Computed values

formula, space group, system, lab value, method, remark, result
Na2NO3F, Pnma, -, -, "a learned potential, on a structure that the potential relaxed and DFT didn't", -, "equilibrium volume V0 from ML force field relaxation only (no DFT relaxation) 13.03 A^3/atom; energy of formation ΔEf from a machine-learned interatomic potential at the geometry optimized with that potential rather than DFT -1.510 eV atom⁻¹; MLIP energy above competing phases (MLIP-relaxed structure, no DFT relaxation) 56 meV per atom"
RhHgCd, P4/mmm, -, -, PBEsol, -, phonon-limited resistivity along the most conductive direction at 300 K 4.99 μΩ cm; ratio of the largest to the smallest principal resistivity 1.90; electron-phonon resistivity at 77 K in the Ziman approximation 1.20 μΩ cm; phonon-limited temperature coefficient of resistivity α (300 K) 0.35 % per K; τ_Drude(300 K) 30.7 fs; Drude plasma frequency ωp from PBEsol 5.19 eV
Rb6NaSbTe, Imm2, -, -, r²SCAN, -, ρ_calc 2.41 g/cm^3; energy above the convex hull of competing phases 91 meV per atom; E_coh per atom 1.71 eV atom⁻¹
LiSbP2Se6, P21, -, -, r²SCAN, -, high-frequency dielectric constant 7.13; frequency of the lowest Γ-point optical mode -17 cm^-1; highest phonon frequency at Γ with the non-analytical term correction 529 cm^-1
Mg2Zr, P6_3/mmc, -, -, r²SCAN, -, ρ_calc 3.50 g/cm^3; E_coh per atom 2.96 eV atom⁻¹; electronic density of states at the Fermi level N(EF) 0.66 per eV per atom
Sr3YbNiO6, C2/c, -, -, r2SCAN+U, the magnetic order is undecided, largest atom-resolved magnetic moment 1.02 μB; magnetisation μ0M 0.00 T
half-Heusler LiMgSb, -, -, -, "PBEsol, harmonic", -, PBEsol frequency of the lowest zone-center optical mode (imaginary given as negative) 218 cm^-1; PBEsol maximum zone-center phonon frequency without the nonanalytic term 277 cm^-1; lowest cell-doubling zone-boundary phonon frequency from PBEsol (imaginary frequencies given as negative) 55 cm^-1; most negative imaginary-mode wavenumber calculated with the PBEsol functional (0 if none) 0 cm^-1; maximum phonon frequency (PBEsol) 348 cm^-1; average phonon wavenumber in GGA-PBEsol 193 cm^-1
TiAl3-type InPd3, I4/mmm, -, -, PET-OMAD-S (machine-learned potential), -, C44 83.01 GPa; Poisson's ratio (Voigt–Reuss–Hill average) 0.360; longitudinal sound velocity vl (polycrystalline) 4.441 km/s; polycrystalline transverse sound velocity 2.079 km/s; Debye characteristic temperature from elastic data 278.6 K
GaAl2NAs2, I-4m2, -, -, PET-OMAD-S (machine-learned potential), -, lowest zone-center optical phonon frequency (negative if imaginary) 74.75 cm^-1
antifluorite K2PdCl6, -, -, volume 24.86 Å³/atom (diffraction), r2SCAN+rVV10, -, atomic volume 24.8 A^3/atom
6R-TaS2, -, "2D form, 1 monolayer", -, PBE+D3(BJ), -, cleavage energy 0.68 J/m2
Zr2NbCN2, P-3m1, -, -, PBEsol, -, "C33 464.0 GPa; C44 209.8 GPa; free-carrier plasma energy averaged over all directions 5.917 eV; unscreened plasma energy in the basal plane 5.921 eV; ħω_p,c 5.909 eV; direction-averaged ρλ 10.43 10⁻¹⁶ Ω m²"
rock-salt CaO, Fm-3m, +1.2% biaxial strain in the (001) plane, -, PBEsol, -, hole conductivity effective mass (directional harmonic mean) 0.821 mₑ; E_strained − E_unstrained 2.724 meV per atom; mean in-plane stress σ∥ (positive = tensile) 2.856 GPa
Mg6Pd, I4/mmm, "wavelength: 532, thickness: 10", -, "PBE, for the best-conducting or the mean polarisation", -, lowest plasmon excitation energy (polarization-averaged or polarized along the best-conducting direction) 10.56 eV
KNa2Bi3, Pmmm, -, -, r2SCAN+rVV10, -, middle principal plasma frequency normalised by the highest 0.47
Ga2SbP, I-42d, -, -, HSE06, -, theoretical Eg 1.58 eV
SrBiO2Br, Cmcm, -, volume 20.88 Å³/atom (diffraction), vdW-DF3-opt2, -, atomic volume 20.9 A^3/atom
Co2AlB2, Cmmm, -, -, r²SCAN, -, "largest atom-resolved magnetic moment 0.52 μB; magnetisation μ0M 0.00 T; absolute DOS spin polarization at EF 0.0 %; lowest energy among non-FM spin configurations, referenced to FM -4 meV per magnetic atom"
KLaSn2O6, P4/mmm, -, -, PBE+U, -, theoretical direct band gap 1.865 eV
KLaCdAs2, Cmc2_1, -, -, r2SCAN+rVV10, -, magnetization M 0.00 μB per atom
LuCl3, P6_3/m, -, "LuCl3 (C2/m): formation enthalpy -226 kcal/mol, or -2.45 eV/atom (298 K, critical evaluation of experiments)", r2SCAN+rVV10, -, formation enthalpy -2.58 eV atom⁻¹
ThRh3B2, P6/mmm, -, -, r2SCAN+rVV10, -, formation enthalpy -0.76 eV atom⁻¹
TaWMoP3, P3m1, -, -, PET-OMat-S (machine-learned potential), -, atomic volume 15.0 A^3/atom
γ-glycine (C2H5O2N), -, -, -, vdW-DF2, -, ρ_calc 1.52 g/cm^3